First-principles data

Crystal	Space group	Case	measured	Functional	Remark	Result
HgUBr6	P-1	-	-	r2SCAN+U	-	energy separation to the next valence band of the same spin 0.00 eV
rock-salt PbSe	Fm-3m	-	band gap 0.27 eV (powder, diffuse reflectance)	GGA-PBEsol	-	computed band-gap energy 0.17 eV
Ge1 Sn7	Cm, monoclinic	at 6 GPa	-	r²SCAN	-	wavenumber of the lowest-lying optical phonon at the Brillouin zone centre (negative if imaginary) 15.61 cm⁻¹
Ba1 H1 Lu1 Te2	P4/mmm, tetragonal	-	-	TASK	-	average electron effective mass 0.28 m_e
Nb3WMo4	P4/mmm	-	-	BEEF-vdW	doubtful: it includes the strain energy of another functional's geometry	formation energy per atom -0.11 eV per atom
Al1 In3 P4	P-43m, cubic	-	-	HSE	-	electronic contribution to the dielectric constant 8.54; index of refraction 2.92; linear birefringence 0.000; sub-bandgap reflectance 0.240; electronic polarizability volume 33.2 Å³ per formula unit
Bi1 Cl6 Fr1	R-3, rhombohedral	-	-	r²SCAN	doubtful	average electron effective mass 1.21 m_e
Ag1 Ba3 Ga4	Pmmn, orthorhombic	-	-	r²SCAN	-	mean interband ε″ (800–2500 nm) 25
Ag1 Au1 Ca2 O4	C2/m, monoclinic	-	-	CAM-B3LYP	-	incompressibility 104 GPa
Cr1 N1 Zr1	P4/nmm, tetragonal	-	-	HISS	-	wavenumber of the lowest-lying optical phonon at the Brillouin zone centre (negative if imaginary) 102.1 cm⁻¹
GeS(001) covered by Ag2ZnSiO4(010)	-	-	-	r2SCAN+rVV10	-	work per unit area to separate the interface into two free surfaces 0.736 J m-2; minimum atom–atom distance between film and substrate 1.84 Å; interface dipole Δ 0.0205 eV
TaVO5	P4/n	-	-	r2SCAN+rVV10	-	net magnetization 0.00 μB/atom